1. HfGeTe4 (Pmn21), start: HSE06: GW (G0W0@HSE06) calculated band-gap energy 1.24 eV; vs experimental value: HfGeTe4 (Cmc21): optical gap 0.6 eV (assuming an indirect gap, at room temperature, from a Tauc plot of absorption)